Simulation summary

* MgSnO<sub>3</sub> (C2/m, no. 12): DFT (PBE) mean distance d<sub>avg</sub> of the 4 nearest atoms from the Mg site 1.985 angstrom
* B<sub>2</sub>NP (P-4m2, no. 115), +1% uniaxial strain along [001]: DFT (PBEsol) incompressibility 226 GPa
* Ba<sub>3</sub>PBr<sub>3</sub> (P2/m, no. 10): r2SCAN meta-GGA ρ<sub>calc</sub> 3.95 g cm⁻³, decomposition energy (negative if stable) 32 meV atom⁻¹, E<sub>coh</sub> per atom 4.04 eV per atom
* ThCu<sub>2</sub>P<sub>2</sub> (P-3m1, no. 164): r2SCAN+rVV10 mean atomic volume 17.9 Å3/atom [observed: volume 18.18 Å³/atom (diffraction)]
* Rb<sub>2</sub>PtBr<sub>5</sub> (I4/mmm, no. 139): r2SCAN meta-GGA mean atomic volume 36.0 Å3/atom
* RbAuO<sub>2</sub> (Cmcm, no. 63): DFT (PBE) mean atomic volume 23.1 Å3/atom [observed: volume 20.89 Å³/atom (diffraction)]
* CsReF6 (R-3m): DFT (PBE) maximum local magnetic moment 0.92 μB, μ<sub>0M</sub> 0.14 T, abs(P(E<sub>F</sub>)) 100 %, energy advantage of parallel spin alignment over the best alternative arrangement 2 meV per magnetic atom
* LaTh3N5 (R3m): r2SCAN meta-GGA formation energy -1.77 eV per atom
* Gd3AlO6 (Cmc21): DFT (PBE) net magnetization 0.00 μB per atom
* vacancy-ordered double perovskite Cs<sub>2</sub>SnCl<sub>6</sub>: optB88-vdW formation energy -1.78 eV per atom
* AlGeTe<sub>3</sub> (P-31m, no. 162): r2SCAN+D4 ρ<sub>calc</sub> 5.32 g cm⁻³, decomposition energy (negative if stable) -1 meV atom⁻¹
* LiCaAlN<sub>2</sub> (P2<sub>1</sub>/c, no. 14): r2SCAN+rVV10 formation energy -1.27 eV per atom